First-principles data

AgCu<sub>2</sub>NbSe<sub>4</sub> (space group P-42m, tetragonal) was studied in r2SCAN+rVV10, where its 50 K vibrational entropy equals 44.0 J/(mol K), its 100 K vibrational entropy equals 113.6 J/(mol K), its 200 K vibrational entropy equals 222.4 J/(mol K), its 298 K vibrational entropy equals 296.0 J/(mol K), its 600 K vibrational entropy equals 431.2 J/(mol K) and its 1000 K vibrational entropy equals 532.0 J/(mol K).

ScRh<sub>3</sub>C (space group Pm-3m, cubic) was studied in r2SCAN, where its 50 K vibrational entropy equals 13.5 J/(mol K), its 100 K vibrational entropy equals 49.0 J/(mol K), its 200 K vibrational entropy equals 108.0 J/(mol K), its 298 K vibrational entropy equals 149.5 J/(mol K), its 600 K vibrational entropy equals 231.0 J/(mol K) and its 1000 K vibrational entropy equals 293.0 J/(mol K).

Cs<sub>4</sub>SrI<sub>6</sub> (space group R-3c, rhombohedral) was studied in r2SCAN+rVV10, where its 50 K vibrational entropy equals 189 J/(mol K), its 100 K vibrational entropy equals 353 J/(mol K), its 200 K vibrational entropy equals 536 J/(mol K), its 298 K vibrational entropy equals 645 J/(mol K), its 600 K vibrational entropy equals 835 J/(mol K) and its 1000 K vibrational entropy equals 975 J/(mol K).

NiMnF<sub>6</sub> (space group R-3, rhombohedral) was studied in r2SCAN+U, where its 50 K vibrational entropy equals 8.8 J/(mol K), its 100 K vibrational entropy equals 37.6 J/(mol K), its 200 K vibrational entropy equals 105.6 J/(mol K), its 298 K vibrational entropy equals 163.2 J/(mol K), its 600 K vibrational entropy equals 286.4 J/(mol K) and its 1000 K vibrational entropy equals 384.0 J/(mol K).

Within r2SCAN, w-BN is found to have a 50 K vibrational entropy of 0.0 J/(mol K), a 100 K vibrational entropy of 0.2 J/(mol K), a 200 K vibrational entropy of 2.2 J/(mol K), a 298 K vibrational entropy of 6.6 J/(mol K), a 600 K vibrational entropy of 24.6 J/(mol K) and a 1000 K vibrational entropy of 45.2 J/(mol K). In experiments on BN (phase not stated), the standard entropy is 14.81 J/(mol K) (298.15 K).

Ag<sub>3</sub>(SO<sub>4</sub>)F (space group P-43m, cubic) was studied in r2SCAN, where its 50 K vibrational entropy equals 61.2 J/(mol K), its 100 K vibrational entropy equals 127.8 J/(mol K), its 200 K vibrational entropy equals 222.3 J/(mol K), its 298 K vibrational entropy equals 288.0 J/(mol K), its 600 K vibrational entropy equals 421.2 J/(mol K) and its 1000 K vibrational entropy equals 529.2 J/(mol K).

rutile RuO<sub>2</sub> was studied in r2SCAN, where its 50 K vibrational entropy equals 1.2 J/(mol K), its 100 K vibrational entropy equals 7.5 J/(mol K), its 200 K vibrational entropy equals 26.7 J/(mol K), its 298 K vibrational entropy equals 45.3 J/(mol K), its 600 K vibrational entropy equals 89.1 J/(mol K) and its 1000 K vibrational entropy equals 125.1 J/(mol K).

Na2MoO4 (space group Fddd) was studied in r2SCAN, where its 50 K vibrational entropy equals 22.4 J/(mol K), its 100 K vibrational entropy equals 63.0 J/(mol K), its 200 K vibrational entropy equals 133.0 J/(mol K), its 298 K vibrational entropy equals 184.1 J/(mol K), its 600 K vibrational entropy equals 289.1 J/(mol K) and its 1000 K vibrational entropy equals 373.8 J/(mol K). In the lab, Na2MoO4 (Fd-3m) shows a standard entropy of 159.7 J/(mol K) (298.15 K, evaluated compilation).

Within r2SCAN+rVV10, Ba<sub>3</sub>Bi<sub>2</sub> (space group P-3m1, trigonal) is found to have a 50 K vibrational entropy of 71.5 J/(mol K), a 100 K vibrational entropy of 144.5 J/(mol K), a 200 K vibrational entropy of 227.0 J/(mol K), a 298 K vibrational entropy of 276.0 J/(mol K), a 600 K vibrational entropy of 362.5 J/(mol K) and a 1000 K vibrational entropy of 426.0 J/(mol K).

NpBr3 (space group P63/m) was studied in r2SCAN+rVV10, where its 50 K vibrational entropy equals 28.8 J/(mol K), its 100 K vibrational entropy equals 75.2 J/(mol K), its 200 K vibrational entropy equals 137.2 J/(mol K), its 298 K vibrational entropy equals 175.6 J/(mol K), its 600 K vibrational entropy equals 244.4 J/(mol K) and its 1000 K vibrational entropy equals 295.2 J/(mol K).

Within r2SCAN, Nb<sub>2</sub>CP MAX phase is found to have a 50 K vibrational entropy of 2.4 J/(mol K), a 100 K vibrational entropy of 16.4 J/(mol K), a 200 K vibrational entropy of 50.8 J/(mol K), a 298 K vibrational entropy of 80.0 J/(mol K), a 600 K vibrational entropy of 142.0 J/(mol K) and a 1000 K vibrational entropy of 190.8 J/(mol K).

Ac<sub>2</sub>BiIrO<sub>8</sub> (space group P-1, triclinic) was studied in r2SCAN, where its 50 K vibrational entropy equals 31 J/(mol K), its 100 K vibrational entropy equals 88 J/(mol K), its 200 K vibrational entropy equals 194 J/(mol K), its 298 K vibrational entropy equals 282 J/(mol K), its 600 K vibrational entropy equals 467 J/(mol K) and its 1000 K vibrational entropy equals 613 J/(mol K).

Within r2SCAN, Ba2Mn3As2O2 (space group I4/mmm) is found to have a 50 K vibrational entropy of 29.7 J/(mol K), a 100 K vibrational entropy of 98.1 J/(mol K), a 200 K vibrational entropy of 214.2 J/(mol K), a 298 K vibrational entropy of 294.3 J/(mol K), a 600 K vibrational entropy of 445.5 J/(mol K) and a 1000 K vibrational entropy of 558.9 J/(mol K).

HgInPSe (space group R3m, rhombohedral) was studied in r2SCAN+rVV10, where its 50 K vibrational entropy equals 36.8 J/(mol K), its 100 K vibrational entropy equals 74.4 J/(mol K), its 200 K vibrational entropy equals 128.4 J/(mol K), its 298 K vibrational entropy equals 164.4 J/(mol K), its 600 K vibrational entropy equals 231.6 J/(mol K) and its 1000 K vibrational entropy equals 282.4 J/(mol K).

pyrochlore Sm<sub>2</sub>Sn<sub>2</sub>O<sub>7</sub> was studied in r2SCAN, where its 50 K vibrational entropy equals 15 J/(mol K), its 100 K vibrational entropy equals 58 J/(mol K), its 200 K vibrational entropy equals 150 J/(mol K), its 298 K vibrational entropy equals 227 J/(mol K), its 600 K vibrational entropy equals 394 J/(mol K) and its 1000 K vibrational entropy equals 528 J/(mol K).

Rb<sub>2</sub>CuVS<sub>4</sub> (space group Fddd, orthorhombic) was studied in r2SCAN+rVV10, where its 50 K vibrational entropy equals 43.2 J/(mol K), its 100 K vibrational entropy equals 108.8 J/(mol K), its 200 K vibrational entropy equals 208.0 J/(mol K), its 298 K vibrational entropy equals 277.6 J/(mol K), its 600 K vibrational entropy equals 409.6 J/(mol K) and its 1000 K vibrational entropy equals 509.6 J/(mol K).

InSi23 (space group Pm-3n) was studied in r2SCAN, where its 50 K vibrational entropy equals 31 J/(mol K), its 100 K vibrational entropy equals 120 J/(mol K), its 200 K vibrational entropy equals 326 J/(mol K), its 298 K vibrational entropy equals 506 J/(mol K), its 600 K vibrational entropy equals 881 J/(mol K) and its 1000 K vibrational entropy equals 1176 J/(mol K).

chalcopyrite NaPN<sub>2</sub> was studied in r2SCAN, where its 50 K vibrational entropy equals 2.0 J/(mol K), its 100 K vibrational entropy equals 11.2 J/(mol K), its 200 K vibrational entropy equals 34.4 J/(mol K), its 298 K vibrational entropy equals 56.4 J/(mol K), its 600 K vibrational entropy equals 108.8 J/(mol K) and its 1000 K vibrational entropy equals 155.2 J/(mol K).

Within r2SCAN, zinc-blende AlN is found to have a 50 K vibrational entropy of 0.2 J/(mol K), a 100 K vibrational entropy of 2.0 J/(mol K), a 200 K vibrational entropy of 9.8 J/(mol K), a 298 K vibrational entropy of 19.6 J/(mol K), a 600 K vibrational entropy of 45.6 J/(mol K) and a 1000 K vibrational entropy of 68.8 J/(mol K). Experiment gives AlN (P63mc) a standard entropy of 20.2 J/(mol K) (298.15 K, evaluated compilation).

Within r2SCAN, Ta<sub>3</sub>AlC<sub>2</sub> (space group P6<sub>3</sub>/mmc, hexagonal) is found to have a 50 K vibrational entropy of 7.8 J/(mol K), a 100 K vibrational entropy of 35.4 J/(mol K), a 200 K vibrational entropy of 90.0 J/(mol K), a 298 K vibrational entropy of 132.0 J/(mol K), a 600 K vibrational entropy of 222.6 J/(mol K) and a 1000 K vibrational entropy of 295.2 J/(mol K).

Within r2SCAN+rVV10, BaGeSe2 (space group Pmc21) is found to have a 50 K vibrational entropy of 27.2 J/(mol K), a 100 K vibrational entropy of 70.8 J/(mol K), a 200 K vibrational entropy of 130.8 J/(mol K), a 298 K vibrational entropy of 168.8 J/(mol K), a 600 K vibrational entropy of 237.2 J/(mol K) and a 1000 K vibrational entropy of 288.0 J/(mol K).

Within r2SCAN+U, Sr<sub>2</sub>FeO<sub>3</sub>Cl (space group P4/nmm, tetragonal) is found to have a 50 K vibrational entropy of 12.6 J/(mol K), a 100 K vibrational entropy of 50.4 J/(mol K), a 200 K vibrational entropy of 123.9 J/(mol K), a 298 K vibrational entropy of 179.9 J/(mol K), a 600 K vibrational entropy of 291.9 J/(mol K) and a 1000 K vibrational entropy of 378.7 J/(mol K).

Within r2SCAN, NaCaVO4 (space group Cmcm) is found to have a 50 K vibrational entropy of 11.2 J/(mol K), a 100 K vibrational entropy of 41.3 J/(mol K), a 200 K vibrational entropy of 102.2 J/(mol K), a 298 K vibrational entropy of 151.2 J/(mol K), a 600 K vibrational entropy of 255.5 J/(mol K) and a 1000 K vibrational entropy of 340.2 J/(mol K).

Within r2SCAN+rVV10, CaBi2O4 (space group C2/m) is found to have a 50 K vibrational entropy of 25.2 J/(mol K), a 100 K vibrational entropy of 60.9 J/(mol K), a 200 K vibrational entropy of 128.8 J/(mol K), a 298 K vibrational entropy of 183.4 J/(mol K), a 600 K vibrational entropy of 294.7 J/(mol K) and a 1000 K vibrational entropy of 381.5 J/(mol K). In experiments on CaBi2O4 (C2/c), the standard entropy is 188.5 J/(mol K) (298.15 K, low-temperature heat capacity).

Within r2SCAN, K3Ca2RuO6 (space group C2/m) is found to have a 50 K vibrational entropy of 14 J/(mol K), a 100 K vibrational entropy of 64 J/(mol K), a 200 K vibrational entropy of 174 J/(mol K), a 298 K vibrational entropy of 266 J/(mol K), a 600 K vibrational entropy of 455 J/(mol K) and a 1000 K vibrational entropy of 604 J/(mol K).

Within r2SCAN, Nd<sub>2</sub>HfS<sub>5</sub> (space group Pnma, orthorhombic) is found to have a 50 K vibrational entropy of 23.2 J/(mol K), a 100 K vibrational entropy of 76.0 J/(mol K), a 200 K vibrational entropy of 173.6 J/(mol K), a 298 K vibrational entropy of 244.0 J/(mol K), a 600 K vibrational entropy of 377.6 J/(mol K) and a 1000 K vibrational entropy of 477.6 J/(mol K).

Within r2SCAN, ZnSnF<sub>4</sub> (space group P1, triclinic) is found to have a 50 K vibrational entropy of 22.2 J/(mol K), a 100 K vibrational entropy of 60.0 J/(mol K), a 200 K vibrational entropy of 128.4 J/(mol K), a 298 K vibrational entropy of 178.2 J/(mol K), a 600 K vibrational entropy of 276.6 J/(mol K) and a 1000 K vibrational entropy of 351.0 J/(mol K).

MgSnAsP (space group I2<sub>1</sub>2<sub>1</sub>2<sub>1</sub>, orthorhombic) was studied in r2SCAN+rVV10, where its 50 K vibrational entropy equals 15.6 J/(mol K), its 100 K vibrational entropy equals 42.4 J/(mol K), its 200 K vibrational entropy equals 90.0 J/(mol K), its 298 K vibrational entropy equals 124.4 J/(mol K), its 600 K vibrational entropy equals 190.4 J/(mol K) and its 1000 K vibrational entropy equals 240.8 J/(mol K).

Within r2SCAN+rVV10, BeTe (space group R-3m, rhombohedral) is found to have a 50 K vibrational entropy of 8.6 J/(mol K), a 100 K vibrational entropy of 21.6 J/(mol K), a 200 K vibrational entropy of 42.2 J/(mol K), a 298 K vibrational entropy of 58.0 J/(mol K), a 600 K vibrational entropy of 89.8 J/(mol K) and a 1000 K vibrational entropy of 114.6 J/(mol K).

Within r2SCAN+rVV10, TlSbO2 (space group C2/c) is found to have a 50 K vibrational entropy of 26.8 J/(mol K), a 100 K vibrational entropy of 55.6 J/(mol K), a 200 K vibrational entropy of 98.8 J/(mol K), a 298 K vibrational entropy of 130.8 J/(mol K), a 600 K vibrational entropy of 194.4 J/(mol K) and a 1000 K vibrational entropy of 244.0 J/(mol K).

Ba<sub>2</sub>AlNbO<sub>6</sub> (space group Fm-3m, cubic) was studied in r2SCAN, where its 50 K vibrational entropy equals 10 J/(mol K), its 100 K vibrational entropy equals 45 J/(mol K), its 200 K vibrational entropy equals 126 J/(mol K), its 298 K vibrational entropy equals 198 J/(mol K), its 600 K vibrational entropy equals 350 J/(mol K) and its 1000 K vibrational entropy equals 473 J/(mol K).

Sr<sub>2</sub>SbH (space group P4/nmm, tetragonal) was studied in r2SCAN+rVV10, where its 50 K vibrational entropy equals 20.4 J/(mol K), its 100 K vibrational entropy equals 56.4 J/(mol K), its 200 K vibrational entropy equals 103.6 J/(mol K), its 298 K vibrational entropy equals 134.4 J/(mol K), its 600 K vibrational entropy equals 195.2 J/(mol K) and its 1000 K vibrational entropy equals 243.6 J/(mol K).